First-principles data

- Ti2Se [P63/mmc]: mBEEF volume 17.3 Å³/atom; vs experiment: Ti2Se (Pnnm): volume 16.46 Å³/atom (diffraction)
- ZnInScSe3 [Cmcm, no. 63]: PET-OMat-S (machine-learned potential) volume 25.4 Å³/atom
- GaInMg2 [P4/mmm, no. 123]: HSE06 hybrid DFT volume 20.9 Å³/atom
- Al2Pt2ZrMg [P-3m1, no. 164]: r2SCAN meta-GGA volume 16.7 Å³/atom
- Hf2TiO5 [C2/m]: r2SCAN+U volume 13.2 Å³/atom
- Zn7Pt3 [Amm2, no. 38]: GGA-PBEsol volume 14.0 Å³/atom
- CdHg4Se2Te3 [Imm2, no. 44]: Stillinger-Weber (force field) volume 31.4 Å³/atom
- Sc2PtAg [P4/mmm]: r2SCAN meta-GGA volume 18.6 Å³/atom
- ScAlSi2 [P-3m1]: r2SCAN+SOC volume 17.8 Å³/atom
- LaY2ScP4 [Imma], -1.5% biaxial strain in the (001) plane: PET-OMAD-S (machine-learned potential) volume 22.0 Å³/atom
- Sc2GeN [R-3m, no. 166]: r2SCAN meta-GGA volume 15.3 Å³/atom
- beta-Mn2V2O7 [C2/m], -2.4% biaxial strain in the (001) plane: PET-OMat-S (machine-learned potential) volume 13.1 Å³/atom; vs experiment: unstrained Mn2V2O7 (C2/m): volume 12.85 Å³/atom (diffraction)
- Mo26Sb [Im-3m, no. 229]: r2SCAN meta-GGA volume 15.8 Å³/atom
- CrAuCuO5 [Cmme, no. 67]: r2SCAN+U volume 14.4 Å³/atom
- Al3Ag7La2 [P2/m, no. 10]: r2SCAN meta-GGA volume 20.4 Å³/atom
- body-centered cubic V, +1.5% uniaxial deformation along [111]: BLYP volume 13.9 Å³/atom; vs experiment: unstrained V (Im-3m): volume 13.88 Å³/atom (diffraction)
- Ge3Pb4C5 [P3m1, no. 156]: GGA-PBEsol volume 17.3 Å³/atom
- Pd2USi2 [I4/mmm, no. 139], +1.2% isotropic strain within the (001) plane: DFT-LDA volume 16.2 Å³/atom; vs experiment: unstrained Pd2USi2 (I4/mmm): volume 17.67 Å³/atom (diffraction)
- Cu3CsO2 [P-3m1, no. 164]: HSE06 hybrid DFT volume 22.6 Å³/atom; vs experiment: volume 21.65 Å³/atom (diffraction)
- IrRh12Fe3 [P4/mmm, no. 123]: r2SCAN meta-GGA volume 13.6 Å³/atom
- CsB7O10(OH)2 [C2/c]: r2SCAN meta-GGA volume 11.8 Å³/atom; vs experiment: volume 11.70 Å³/atom (296 K, diffraction)
- C30H22Co2N4O10 [P-1, no. 2]: r2SCAN+rVV10 volume 8.9 Å³/atom
- Ti4SiC2 [Cmcm]: r2SCAN meta-GGA volume 12.7 Å³/atom
- Nb5LaK2O15 [P4/mbm, no. 127], -3.6% isotropic strain within the (001) plane: CHGNet 0.3.0+D3(BJ) (machine-learned potential) volume 13.1 Å³/atom